Crystal; Space group; System; Method; Result; experimental value
tetragonal GaZn2Sc; P4/mmm, no. 123; -; PET-OMat-S (machine-learned potential); lowest optical phonon frequency at Γ (imaginary shown as negative) 109.4 cm^-1; -
MnCrO3; P-1; -; r²SCAN+U and HSE06; static dielectric constant κ 12; -
pseudobrookite TiSc2O5; -; at 300 K; r²SCAN; "phonon thermal conductivity (κ_ph) 9.0 W m-1 K-1; k_L (no isotope scattering) 9.0 W m-1 K-1; lattice thermal conductivity at a crystallite size of 100 nm 6.0 W m-1 K-1; lattice thermal diffusivity (D_lat) 3.6 mm²/s; C_V per unit volume 2.48 MJ/(m³ K); anharmonic phonon linewidth as a percentage of phonon frequency (weighted by heat capacity) 2.5"; -
NaGe3P3; Pmc21; -; r²SCAN; "refractive index for light polarized along the a axis 3.169; refractive index for polarisation parallel to the b-axis 2.577; n (E ∥ c) 2.920"; -
rhombohedral NiAl15Cu8O32; R-3m, no. 166; -; optPBE-vdW; "electronic density of states near the Fermi level (within about 0.4 eV) 0.476 states/eV per atom; spin polarization near the Fermi level -66.77 %; largest on-site spin moment 0.610 Bohr magnetons"; -
rhombohedral Rh4MgSc3; R-3m, no. 166; -; r²SCAN; bulk elastic modulus 144 GPa; -
orthorhombic TaLi3O4; Pmn2_1, no. 31; -; PBEsol; average volume per atom 11 Å³ per atom; TaLi3O4 (C2/c): volume 9.39 Å³/atom (diffraction)
monoclinic MnO5S; C2/c, no. 15; -; r²SCAN+U; "EFG V_zz (Mn) -18.7 ×10²¹ V/m²; electric field gradient asymmetry η at the manganese nucleus 0.05; magnitude of C_Q(Mn) 149 MHz; frequency of the uppermost Mn NQR line 44.8 MHz; EFG V_zz (S) 1.06 ×10²¹ V/m²; electric field gradient asymmetry η at the sulfur nucleus 0.19"; -